{"compound": "magnesium cobalt chloride (Mg2CoCl6)", "space_group": "No. 162", "method": "r²SCAN+U+rVV10 shifted to the HSE06 gap", "onset of direct absorption at 1 per μm [eV]": 4.62, "calculated onset above band gap [eV]": 0.08, "onset of direct absorption at 10 per μm [eV]": 5.34, "direct absorption at 589 nm [per μm]": 0.00, "efficiency of an ideal solar cell 0.5 μm thick by direct absorption [%]": 0.0}
{"compound": "Ga4CdP4S", "space_group": "No. 160", "system": "at 600 kelvin", "method": "r²SCAN", "cubic forces at classical thermal displacements percent of harmonic": 22, "four phonon percent of heat carrying phonons scattering": 26, "tunnelling percent of conductivity": 1}
{"compound": "cubic double perovskite WZnBa2O6", "system": "at 300 kelvin", "method": "r²SCAN", "cubic forces at classical thermal displacements percent of harmonic": 16, "four phonon percent of heat carrying phonons scattering": 12, "tunnelling percent of conductivity": 7}
{"compound": "Al4C2.875Si0.125", "space_group": "No. 166", "system": "random-alloy phase", "method": "r²SCAN", "mean nearest neighbour distances (Al–C) [Å]": 2.07, "mean nearest neighbour distances (Al–Si) [Å]": 2.27}
{"compound": "V2AlC(0001) [P6_3/mmc] on a ZnS(111)B [F-43m] substrate, fit 2", "method": "r²SCAN+rVV10", "remark": "this method failed a lab check: work of separation", "work of separation [J/m²]": 3.27}
{"compound": "MoP2(111) [Cmc2_1] on a TlSbTe2(0001) [R-3m] substrate", "method": "r²SCAN+rVV10", "shortest distance across [Å]": 2.83, "interface dipole [eV]": 1.11}
{"compound": "Nb4WSe10", "space_group": "R3m", "method": "r²SCAN+rVV10", "log moment slope with log volume": 1.01, "hydrostatic bulk modulus [GPa]": 35.7}
{"compound": "rubidium sodium silver selenide (Rb2NaAgSe2)", "space_group": "No. 72", "method": "r²SCAN+rVV10 shifted to the HSE06 gap", "calculated onset above band gap [eV]": 0.11, "onset of direct absorption at 10 per μm [eV]": 3.47, "direct absorption at 589 nm [per μm]": 0.00, "efficiency of an ideal solar cell 0.5 μm thick by direct absorption [%]": 16.4}
{"compound": "AsPO5", "space_group": "No. 19", "observed": "volume = 11.14 Å³/atom (diffraction)", "method": "r²SCAN", "volume [Å³/atom]": 11}
{"compound": "zirconium iodide (ZrI2)", "space_group": "No. 160", "method": "AMSET without the carriers' screening of phonons (r²SCAN's bands fitted to HSE06's, with spin-orbit coupling)", "mobility of holes at 900 K by AMSET [cm²/(V s)]": 341, "peak power factor with holes at 900 K by AMSET [μW/(cm K²)]": 76.0, "Seebeck coefficient with 10¹⁹ holes per cm³ at 900 K by AMSET [μV/K]": 445, "peak figure of merit with holes at 900 K for an assumed lattice": 3.04, "mobility of holes at 900 K by AMSET along the second-best axis [cm²/(V s)]": 508, "rate at which polar phonons scatter holes in the pure crystal at 900 K [per ps]": 2.8}
{"compound": "Tl2Li2GeTe4", "space_group": "No. 42", "method": "r²SCAN+rVV10", "energy of formation [eV/atom]": -0.5}
{"compound": "murchisite (Cr5S6)", "space_group": "No. 163", "method": "HSE06", "calculated gap of one spin [eV]": 1.05}
{"compound": "Sr2LaWO6", "space_group": "C2/m", "system": "+1% biaxial strain in the (001) plane", "method": "GGA-PBEsol", "calculated band gap [eV]": 0.0}
{"compound": "silver mercury manganese chloride (Ag2HgMnCl6)", "space_group": "No. 146", "method": "r²SCAN+U+rVV10", "sizes of spin moments (with spin-orbit coupling, Mn) [μB]": 4.44}
{"compound": "intermetallic MgSn2Bi", "space_group": "No. 11", "system": "119Sn Mössbauer effect", "method": "r²SCAN+rVV10", "mean isomer shift against CaSnO3 or SnO2 [mm/s]": 2.59}
{"compound": "intermetallic ScZr2Al6", "space_group": "No. 191", "method": "r²SCAN", "mean Bader charge (Sc) [e]": 1.35, "mean Bader charge (Zr) [e]": 1.07, "mean Bader charge (Al) [e]": -0.58}